First-principles data

compound  space group  case  functional  electronic heat capacity coefficient γ [mJ/(mol K²)]  experiment
tetragonal CoIn₂  P4/mmm, No. 123  -  PBEsol+DMFT  6.651  -
Mn13Fe3  Amm2  -  PBEsol+DMFT  111.01  -
MgLa2Co2  Cmmm  +2.4% uniaxial strain along [001], other dimensions held  PBEsol+DMFT  21.400  -
YNiGa2  Cmcm  (001) surface, 6.6 Å film  PBEsol+DMFT  11.188  -
monoclinic Ca₄Rh₂Zn₃  C2/m, No. 12  (100) surface, 14.5 Å thin film  PBEsol+DMFT  11.313  -
rhombohedral Ni₅AuSn₆  R3̄, No. 148  under biaxial strain of -1.5% in the (0001) plane  PBEsol+DMFT  15.78  -
rhombohedral Sr₂CoGe  R3m, No. 160  -  PBEsol+DMFT  13.988  -
MnAl12  Im-3  -1.5% uniaxial strain along [111]  PBEsol+DMFT  7.63  -
hexagonal FeGe  P6/mmm  +1.5% uniaxial strain along [0001]  PBEsol+DMFT  53.18  FeGe (P213): Sommerfeld coefficient 10.6 mJ/(mol K²) (at low temperatures, from the heat capacity, on single crystals)
cubic CrRh₃  Pm3̄m, No. 221  under biaxial strain of -1% in the (001) plane  PBEsol+DMFT  28.276  -
TaTi2C  Cmmm  -  PBEsol+DMFT  8.760  -
orthorhombic Ti₄Co₃Cu  Pmmm, No. 47  +4.5% shear, axes [100] and [010]  PBEsol+DMFT  31.392  -
Co4Ni4N  I4/mmm  -  PBEsol+DMFT  137.61  -
V3Rh3Co2  Immm  at 8 GPa  PBEsol+DMFT  35.088  -
Nb2GaAl3  R-3m  -  PBEsol+DMFT  8.718  -
Fe2GeSi  P4/mmm  -  PBEsol+DMFT  1.492  -